With r2SCAN, we obtain for LaSbSc2O6 [R32] (at 12 GPa) a directionally averaged hole effective mass (harmonic mean) of 1.133 m_0.
With r2SCAN, we obtain for CaNiIn4 [Cmcm] a mass per unit volume of 6.90 g/cm³, a decomposition energy (negative if stable) of 14 meV per atom, an atomisation energy per atom of 3.10 eV/atom and a total density of states (TDOS) at E_F of 0.33 per eV per atom.
With r2SCAN+U+rVV10, we obtain for LiMnTiI6 [P312] a volume per atom of 33.2 Å^3/atom.
With GW (G0W0 from PBE), we obtain for perovskite KMgF3 [Pm-3m] a calculated band-gap energy of 11.52 eV.
With HSE06 with spin-orbit coupling, we obtain for PbLa3BiO4(SO4)S2 [Cc] a HSE06 spin splitting at the conduction band minimum of 489 meV, a HSE06 Rashba coefficient α_R at the CBM of 4.04 eV Å, a Rashba character of the spin texture around the conduction band minimum in HSE06 of 49 %, a proportion of conduction band edge spin polarization along one axis, HSE06 hybrid functional of 93 %, a HSE06 overall share of conduction-band-edge spins along a single axis of 91 % and a valley splitting Δ_v of the valence band edge at the HSE06 level of 0.000 meV.
Calculations on CaLu2HfO6 [P-1] with HSE06 yield a calculated smallest direct band-gap energy E_g,dir of 4.61 eV.
Calculations on a solid solution of 41% Ge in Si grown at 400 °C and containing 10^20 Ga dopant atoms per cm³ with HSE (25% exact exchange in Si, 33% in Ge) defect energies with mass action yield a log10 of the p-type carrier density in 1/cm³ of 20.00 and a supersaturation of the dopant of 0.349 eV.
Calculations on cubic perovskite AgMgF3 with HSE06 yield an E_form of -2.65 eV/atom.
Calculations on Ni3Zn [Pm-3m] with PBE yield an E_form of -0.11 eV/atom.
With PBE, we obtain for the (100) surface of IrNiSi2 [Pmn21] (7.0 Å film) a work function Φ of 4.85 eV.
With DD-r2SCANH with spin-orbit coupling, we obtain for LiAsSe2 [Pnma] a calculated band-gap energy of 1.66 eV. In the lab, LiAsSe2 (Cc) shows a band gap of 1.11 eV (powder).
With r2SCAN, we obtain for Pb4Nb2O9 [P-3m1] (at 2 GPa) a unit cell dimension a of 5.791 angstrom, a c of 8.053 angstrom, a mass per unit volume of 8.226 g/cm³, a mean nearest-neighbour (NN) spacing of 2.111 angstrom, a shortest Nb nearest-neighbour distance of 1.851 angstrom and a maximum distance from Nb to its first-shell neighbors of 1.851 angstrom.
Calculations on CuSc(CN2)2 [R-3m] with r2SCAN, of the electrons alone yield an optical birefringence of 0.719 and a refractive index (RI) of 2.263.
With a test of r2SCAN+U's magnetic order (no splitting calculated), we obtain for Lu2MnFeO6 [P2_1/c] an average altermagnetic splitting ⟨ΔE⟩ from HSE06 of 0.000 eV.
Calculations on LiGaSnS4 [I-4] with HSEsol yield a net spin moment of 0.00 μ_B/atom.
With LDA against the same mixture, we obtain for BaCaCl4 [C2/c] (compare: mixture) a ΔE_LDA vs. competing-phase mixture of 28 meV per atom.
Calculations on MgNiF5 [P-1] with r2SCAN+U yield a mass per unit volume of 3.11 g/cm³ and a decomposition energy (negative if stable) of 64 meV per atom.
With PBEsol, we obtain for TiSnO4 [P2/c] a static dielectric constant of 27.8.
Calculations on L1₁-ordered PtCu with PBEsol yield a ρλ along the c-axis of 14.41 10⁻¹⁶ Ω m².
With r2SCAN+U, we obtain for Rb3Mn4F12 [P4/mmm] a net spin moment of 1.00 μ_B/atom.
With r2SCAN, we obtain for KPdH2 [Cmcm] a volume per atom of 16.8 Å^3/atom.
With PET-OMAD-S+D3(BJ) (machine-learned potential), we obtain for a two-dimensional structure of Sb4SeS5 [Cm] (3 layers) a cleavage energy of 0.60 J m-2.
With r2SCAN+rVV10, we obtain for KYTe2 [R-3m] a decomposition energy (negative if stable) of -161 meV per atom.
Calculations on RaBaCu4As4 [Cmmm] with r2SCAN yield a mass per unit volume of 7.10 g/cm³, a decomposition energy (negative if stable) of 7 meV per atom, an atomisation energy per atom of 3.63 eV/atom and a total density of states (TDOS) at E_F of 0.47 per eV per atom.